{"formula": "L21 NbCo2Al", "case": "-1.5% uniaxial strain along [001], other dimensions held", "xc": "vdW-DF2", "mean density of states in a window of roughly ±0.2 eV centred on E_F [states/eV per atom]": 0.300, "average v_F [10⁵ m/s]": 3.453, "spin polarization P close to the Fermi level [%]": 84.34, "largest local spin magnetic moment μ_spin [μ_B]": 1.011, "energy difference ΔE with respect to the unstrained lattice [meV per atom]": 2.677, "σ_uniaxial (tensile > 0) [GPa]": -3.960, "measured": "unstrained NbCo2Al (Fm-3m): ordered moment 0.67 μB (for Co)"}
{"formula": "MgTa4InC2", "sg": "No. 187", "xc": "TPSS", "mean density of states in a window of roughly ±0.2 eV centred on E_F [states/eV per atom]": 0.417}
{"formula": "Zr2RuPd", "sg": "No. 225", "xc": "DFT-PBEsol", "mean density of states in a window of roughly ±0.2 eV centred on E_F [states/eV per atom]": 0.826, "average v_F [10⁵ m/s]": 4.588, "arithmetic mean of the Voigt and Reuss shear moduli [GPa]": 34.08, "VRH Young's modulus [GPa]": 95.99, "single-crystal elastic constant C11 [GPa]": 197.8, "single-crystal elastic constant C12 [GPa]": 163.0}
{"formula": "Hf6NiBi2", "sg": "No. 189", "xc": "DFT (LDA)", "mean density of states in a window of roughly ±0.2 eV centred on E_F [states/eV per atom]": 0.645}
{"formula": "SrZn3Ga", "sg": "I4mm", "case": "+1.5% biaxial strain in the (110) plane", "xc": "MS2", "mean density of states in a window of roughly ±0.2 eV centred on E_F [states/eV per atom]": 0.447}
{"formula": "δ-Pd2Al3", "sg": "No. 164", "case": "+2% biaxial strain in the (11-20) plane", "xc": "SCAN", "mean density of states in a window of roughly ±0.2 eV centred on E_F [states/eV per atom]": 0.219, "average in-plane stress (tensile positive) [GPa]": 5.120}
{"formula": "V3PdN", "sg": "Pm-3m", "xc": "DFT-r2SCAN", "mean density of states in a window of roughly ±0.2 eV centred on E_F [states/eV per atom]": 0.908, "arithmetic mean of the Voigt and Reuss shear moduli [GPa]": 97.90, "VRH Young's modulus [GPa]": 259.5, "single-crystal elastic constant C11 [GPa]": 392.9, "single-crystal elastic constant C12 [GPa]": 174.8, "single-crystal elastic constant C44 [GPa]": 91.11}
{"formula": "ZrRu3B", "sg": "Pm-3m", "case": "on the lattice of TaRu3B", "xc": "r2SCAN+rVV10", "mean density of states in a window of roughly ±0.2 eV centred on E_F [states/eV per atom]": 0.414}
{"formula": "Ba2Ag4InGe3", "sg": "No. 115", "case": "on the lattice of Ba2Ag4InSn3", "xc": "MS-B86bl", "mean density of states in a window of roughly ±0.2 eV centred on E_F [states/eV per atom]": 0.528}
{"formula": "Ru2Rh", "sg": "No. 164", "case": "(0001) facet, 12.8 Å film", "xc": "DFT (LDA)", "mean density of states in a window of roughly ±0.2 eV centred on E_F [states/eV per atom]": 1.274}
{"formula": "Ca2Cu3", "sg": "Immm", "xc": "DFT-HSE06", "mean density of states in a window of roughly ±0.2 eV centred on E_F [states/eV per atom]": 0.383}
{"formula": "ZrNbSiC", "sg": "No. 186", "xc": "DFT-r2SCAN", "mean density of states in a window of roughly ±0.2 eV centred on E_F [states/eV per atom]": 0.513}
{"formula": "HfPtGa", "sg": "No. 194", "xc": "optB86b-vdW", "mean density of states in a window of roughly ±0.2 eV centred on E_F [states/eV per atom]": 0.511}
{"formula": "D019 MoIr3", "case": "-1.2% biaxial strain in the (11-20) plane", "xc": "DFT-PBEsol", "mean density of states in a window of roughly ±0.2 eV centred on E_F [states/eV per atom]": 0.571, "energy difference ΔE with respect to the unstrained lattice [meV per atom]": 9.888, "average in-plane stress (tensile positive) [GPa]": -9.529}
{"formula": "Ge3S4Se2", "sg": "No. 12", "xc": "rev-vdW-DF2", "mean density of states in a window of roughly ±0.2 eV centred on E_F [states/eV per atom]": 0.106}
{"formula": "Sc2MnAuC", "sg": "No. 123", "xc": "DFT (LDA)", "remark": "not the ground state", "mean density of states in a window of roughly ±0.2 eV centred on E_F [states/eV per atom]": 0.700, "spin polarization P close to the Fermi level [%]": -12.27}
{"formula": "CaTi2Ir2", "sg": "No. 139", "case": "at 2.5 GPa", "xc": "DFT-r2SCAN", "mean density of states in a window of roughly ±0.2 eV centred on E_F [states/eV per atom]": 0.777}
{"formula": "potassium hexafluoroplatinate(V)", "sg": "No. 148", "xc": "DFT (LDA)", "mean density of states in a window of roughly ±0.2 eV centred on E_F [states/eV per atom]": 1.188}
{"formula": "Sc2LiCu2", "sg": "I4/mmm", "case": "on the lattice of Sc2PtCu2", "xc": "DFT-HSE06", "mean density of states in a window of roughly ±0.2 eV centred on E_F [states/eV per atom]": 0.447}
{"formula": "CrNi6Al", "sg": "No. 123", "case": "on the lattice of CrNi6Sn", "xc": "AM05", "mean density of states in a window of roughly ±0.2 eV centred on E_F [states/eV per atom]": 1.027, "spin polarization P close to the Fermi level [%]": 58.07}
{"formula": "VWAsP", "sg": "No. 31", "case": "(0 1 0) facet, 17.1 Å film", "xc": "rMS-RPBEl", "mean density of states in a window of roughly ±0.2 eV centred on E_F [states/eV per atom]": 0.552}
{"formula": "Zn2Sr", "sg": "Fd-3m", "xc": "DFT-PBEsol", "mean density of states in a window of roughly ±0.2 eV centred on E_F [states/eV per atom]": 0.705}
{"formula": "Zr2Ru3PtSi2Ge", "sg": "No. 38", "xc": "DFT-r2SCAN", "remark": "doubtful: the average over energy may be far from the value at the Fermi level itself, and can even change the other way", "mean density of states in a window of roughly ±0.2 eV centred on E_F [states/eV per atom]": 0.549}
{"formula": "gadolinium hexaboride", "sg": "No. 221", "xc": "DFT (LDA)", "mean density of states in a window of roughly ±0.2 eV centred on E_F [states/eV per atom]": 0.394, "spin polarization P close to the Fermi level [%]": -77.50, "largest local spin magnetic moment μ_spin [μ_B]": 6.689, "measured": "ordered moment 6.9 μB (for Gd, neutron diffraction)"}